DFT results

[DD-RSH-CAM with spin-orbit coupling] Cs2MgHgF6 [No. 225]: theoretical excess of the smallest direct bandgap over the fundamental bandgap at the DD-RSH-CAM level = 0.00 eV
[anisotropic Eliashberg theory in PBEsol] LaPd2Ga3 [No. 191]: superconducting critical temperature Tc (anisotropic Migdal–Eliashberg) = 1.6 K
[r²SCAN] YbNiAl2 [No. 63] (remark: the magnetic order is undecided): maximum magnetic moment on an individual atom = 0.31 μ_B, saturation magnetisation μ_0M_s = 0.05 T, magnitude of the spin polarisation of the Fermi-level density of states = 61 %
[WC] HfZrCO [No. 156], lattice parameters set to HfZrCN values: near-Fermi-level density of states (DOS, window half-width ≈ 0.2 eV) = 0.233 states/eV per atom, mean magnitude of the group velocity on the Fermi surface = 4.385 10⁵ m/s
[r²SCAN] LiBe4AlN4 [No. 15]: theoretical density = 3.02 g/cm³, E_hull (compound itself excluded from the hull) = 22 meV per atom, E_coh = 5.16 eV atom⁻¹
[HSE06] Na2ZnSnSe4 [No. 5]: theoretical direct band gap = 2.25 eV
[PBEsol] LiCa3 [No. 221]: average volume per atom = 36 Å^3/atom
[SevenNet-l3i5 (machine-learned potential)] K2TaNbO6 [R3m]: average volume per atom = 13 Å^3/atom
[r²SCAN] CaLa3Sb4 [No. 221]: formation energy from the elements = -1.4 eV atom⁻¹
[r²SCAN] LuPt2Si [No. 62]: √⟨v_F²⟩ = 4.29 10⁵ m/s
[LDA] InScN2 [No. 156], lattice parameters set to InAlN2 values: static k value = 11
[MACE-MPA-0 (machine-learned potential)] AgNiSn2 [No. 164]: average volume per atom = 21 Å^3/atom
[GFN1-xTB (tight binding)] B2NP [No. 156] (remark: without LO-TO splitting): highest Γ-point phonon frequency = 938 cm-1
[PBEsol] GaS, sheet: orientationally averaged effective hole mass (harmonic average) = 3.321 m₀, in-plane ⟨Y2D⟩ = 83.90 N/m
[PET-OMat-S (machine-learned potential)] half-Heusler TiPtSn [No. 216]: lattice thermal conductivity at 300 K, averaged over x, y and z = 17.82 W/mK, average κL at 300 K (isotopically pure) = 18.35 W/mK
[r²SCANh] alpha-MnS [Fm-3m]: average volume per atom = 18 Å^3/atom; vs measured: volume 17.82 Å³/atom (diffraction)
[r²SCAN+rVV10] CsCl-type TlI: average volume per atom = 37 Å^3/atom; vs measured: volume 36.99 Å³/atom (diffraction)
[r²SCAN] ScTiCo6 [Fm-3m]: current spin polarization = -9 %, lowest plasma frequency ωp along any direction = 3.56 eV, max. eigenvalue of the ωp tensor = 3.56 eV, ρλ = 16.8 10⁻¹⁶ Ω m², resistivity × electron MFP, best axis = 16.8 10⁻¹⁶ Ω m², ρλ figure of merit along the least favorable axis = 16.8 10⁻¹⁶ Ω m²
[PBE] black orthorhombic CsPbI3: average volume per atom = 50 Å^3/atom; vs measured: volume 44.51 Å³/atom (295 K, diffraction)
[PET-OMAD-S (machine-learned potential)] rock-salt PbS, at p = 1 GPa: average volume per atom = 25 Å^3/atom; vs measured: PbS (Fm-3m) at ambient pressure: volume 25.98 Å³/atom (200 K, diffraction)
[HSE06, intrinsic part, bands filled at 300 K] LiMgPt3Zn [No. 99]: HSE06 SHC = 278 ħ/e S/cm, SHC for spin along the spin-current direction (HSE06) = 85 ħ/e S/cm
[HSE03] Sc2GaN3 [No. 36]: theoretical electronic band gap = 1.9 eV
[PBE+D3(BJ)] ScSbSe2Te [No. 160], sheet, number of layers: 2: energy of cleavage = 0.6 J/m2
[r²SCAN+D4] SiH2Cl2 [No. 63]: average volume per atom = 21 Å^3/atom